Simulation summary

At the r2SCAN+rVV10 level, GeSe3TeZr (space group Cmc21, no. 36) shows an energy above the convex hull of 43 meV per atom, an energy of cohesion of 4.27 eV atom⁻¹, a calculated density of 5.42 g/cm3 and a DFT+SOC formation energy of -0.825 eV atom⁻¹.
At the r2SCAN+rVV10 level, P (space group P-3m1, no. 164) (remark: without LO-TO splitting) shows a highest-frequency Γ mode without LO–TO splitting of 545 1/cm. When P (orthorhombic A17 black phosphorus, Cmce) is measured, the highest zone-centre phonon is 467 cm⁻¹ (Raman).
At the HSE06 level, interstitial carbon (C_i) in beta-CSi shows an ε(+2/+1) − Ev of 1.05 eV and an Ec − ε(+2/+1) of 1.18 eV.
According to vdW-DF-C09, Br4H2LuSc (space group P-6m2, no. 187) (periodic 1/1 multilayer) has a harmonic mean of the directional hole effective masses of 1.302 m_0.
According to r2SCAN, BaCeCuS4 (space group P21/m) has a L* value of 59, a colour parameter a* of 4, a b* of 12 and a CIE 1976 a,b chroma of 13.
At the MACE-MPA-0 (machine-learned potential) level, Sc2NbAlC (scandium niobium aluminum carbide) (space group P4/mmm, no. 123) shows a frequency of the lowest Γ-point optical mode (negative values denote imaginary frequencies) of 86.21 1/cm.
According to r2SCAN, the (0001) facet of ScNi4P2 (scandium nickel phosphide) (space group R-3m, no. 166) (spin-paired calculation) has a WF of 4.44 eV.
According to r2SCAN+rVV10, a Ta2C(0001) [P-3m1]/ZnO(10-10) [P63mc] stack (remark: this method failed a lab check: work of separation) has an ideal work of separation of 3.37 J/m2.
At the r2SCAN+rVV10 level, CdCu2SSnTe3 (space group Cm, no. 8) shows a volume of 27.3 Å³/atom.
At the r2SCAN level, intermetallic Rh2IrPt (space group P4/mmm, no. 123) shows a Rh 4d partial density of states at the Fermi level per eV per Rh atom of 1.07, an Ir 5d partial density of states at the Fermi level per eV per Ir atom of 0.98 and a Pt 5d partial density of states at the Fermi level per eV per Pt atom of 0.76.
According to r2SCAN+rVV10, the (110) facet of B1 AsLa (outermost layer AsLa, subsurface AsLa) has a WF of 3.41 eV.
According to r2SCAN+U, Fe3Li2O14P4 (space group P21/c, no. 14) has an average Bader volume of Li of 3.5 Å^3, an average Bader volume of Fe of 9.8 Å^3, an average Bader volume of P of 2.8 Å^3 and an average Bader volume of O of 15.0 Å^3.
At the PBEsol level, WTiO4 (space group P21) shows a volume of 9.8 Å³/atom.
At the r2SCAN level, Zr0.6Si0.4O1.71N0.19 on a 4H-SiC substrate (remark: a learned potential made the glass) shows an insulator density of 3.962 g/cm3 and an insulator's high-frequency relative permittivity ε∞ of 3.604.
At the r2SCAN level, intermetallic CaY2Cu2Al7 (space group R-3m, no. 166) shows a Ca 3d partial density of states at the Fermi level per eV per Ca atom of 0.33, an Y 4d partial density of states at the Fermi level per eV per Y atom of 0.89, a Cu 3d partial density of states at the Fermi level per eV per Cu atom of 0.063 and an Al 3p partial density of states at the Fermi level per eV per Al atom of 0.24.
According to r2SCAN + SOC, electrons in YRh3Si2 (space group Imma) (remark: The undoped crystal's own electrons and holes change the coefficient by 10 μV/K or more up to 10²¹ per cm³ at 300 K, up to 10²¹ at 600 K and up to 10²¹ at 900 K, and the second set's often at heavier doping and lower temperature too. Those values, of which some even have their sign reversed, hang on the overlap, and on giving electrons and holes the same relaxation time) has a Seebeck coefficient at 900 K and a carrier concentration of 1e+18 cm⁻³ of 15 uV/K, a Seebeck coefficient at 900 K and a carrier concentration of 1e+19 cm⁻³ of 14 uV/K, a Seebeck coefficient at 900 K and a carrier concentration of 1e+20 cm⁻³ of 14 uV/K and a Seebeck coefficient at 900 K and a carrier concentration of 1e+21 cm⁻³ of 2 uV/K.
According to r2SCAN, PtGeSe (space group Pca21) (at 600 K) has a lattice thermal conductivity along the a axis of 7.6 W m⁻¹ K⁻¹, a lattice thermal conductivity along the b axis of 6.0 W m⁻¹ K⁻¹ and a c-axis phonon thermal conductivity kph of 8.3 W m⁻¹ K⁻¹.
At the r2SCAN level, intermetallic Ca2Ni3IrGa4 (space group P-4m2, no. 115) shows a Ca 3d partial density of states at the Fermi level per eV per Ca atom of 0.33, a Ni 3d partial density of states at the Fermi level per eV per Ni atom of 0.44, an Ir 5d partial density of states at the Fermi level per eV per Ir atom of 0.33, a Ga 4s partial density of states at the Fermi level per eV per Ga atom of 0.058 and a Ga 4p partial density of states at the Fermi level per eV per Ga atom of 0.41.
At the r2SCAN with HSE06 band edges level, a niobium-on-silicon substitution (Nb_Si) in ordered BeSiAs0.5P1.5 (space group C2, no. 5) (growth conditions most conducive to defect formation) shows a midgap formation energy of 2.65 eV.
At the r2SCAN level, intermetallic PaIrPd2 (space group P4/mmm, no. 123) shows a Pd 4d PDOS per atom integrated over occupied states of 9.1 and a band center ε_4d − EF of occupied Pd states of -4.16 eV.
According to r2SCAN, a neutral iridium vacancy (V_Ir) in Ba2IrO5 (barium iridium oxide) (space group Pnma, no. 62) (Ir-rich growth conditions) has an unrelaxed E_form of 10.68 eV and a total magnetic moment change ΔM of 1 Bohr magnetons.
According to r2SCAN, orthorhombic SiP (space group Cmc21) has a ΔHf of -0.18 eV atom⁻¹. Experiment gives it a formation enthalpy of -61.9 kJ/mol (298 K).
At the r2SCAN+U level, rutile CoF2 shows an electron density-of-states effective mass of 22 m_0, a Nc at 300 K of 2.7e+21 cm^-3, a ΔE to next CB (same spin) of 0.92 eV, an effective mass of holes of 8.4 m_0, a mdh* of 21 m_0 and a valence band effective density of states Nv at 300 K of 2.5e+21 cm^-3.
At the HSE06 level, NbVGe2Sb2 (space group P4mm) shows a calculated bandgap energy of 0.00 eV.